Computed values

Formula; Space group; Case; Method; Remark; Result; experiment
rhombohedral Nd3DyS6; #148; -; r2SCAN+rVV10; 4f levels left out; calculated smallest direct band-gap energy Eg,dir 2.97 eV; -
monoclinic Na2In2GeSe6; #9; using the r2SCAN-rVV10 relaxed structure; PBE0; -; calculated bandgap 3.07 eV; band gap = 2.47 eV (powder, UV-vis-NIR diffuse reflectance)